formula	space group	case	functional	remark	volume per atom [Å³/atom]	expt.
C₂Fe₂Y	I4/mmm	-	DFT-r2SCAN	-	11.2	-
Bi₂CMg₅	Cmc2₁	-	r²SCAN+rVV10	-	21.9	-
Hg₂Mg₂Se₅Zn	R3m	-	DFT-r2SCAN	-	26.8	-
NpO₆RbW	Imma	-	DFT-r2SCAN	-	17.2	-
Sc₀.₅Y₀.₅S	Fm3̄m	random mixed crystal	DFT-r2SCAN	-	19.4	-
Ba₂Cu₂Nd₂O₁₁Ti₂	P4/mmm	-	r²SCAN+U	-	12.8	volume = 12.70 Å³/atom (diffraction)
C₁₁H₁₀AgN₃O₃	P2/c	-	r²SCAN+rVV10	-	9.7	-
Fr₂I₆Ta	I4/mmm	-	r²SCAN+rVV10	-	43.0	-
C₄H₂₁NO₆	P2₁/m	at 1 GPa	r²SCAN+D3(BJ)	doubtful: two programs disagree under rVV10	7.2	C4H21NO6 (P21/m) at ambient pressure: volume = 8.44 Å³/atom (190 K, diffraction)
CuOSeY	P4/nmm	-	DFT-PBEsol	-	15.8	-
ScC	C2/c	-	DFT-PBEsol	-	12.4	-
perovskite bismuth indate	Pna2₁	-1.6% uniaxial strain along [010]	PET-OMAD-S (machine-learned potential)	-	13.9	unstrained BiInO3 (Pna21): volume = 13.99 Å³/atom (diffraction)
Ba₄Fe₃MoO₁₂	P4/mmm	-	r²SCAN+U	-	13.0	-
Cl₈In₂TlU	P2/m	-	r²SCAN+rVV10	-	31.8	-
CaPRh	P4₂/mmc	-	DFT-r2SCAN	-	23.0	-
CuPt-ordered Ga₀.₅Al₀.₅As	-	-0.75% biaxial strain in the (0001) plane	DFT-PBEsol	-	22.6	-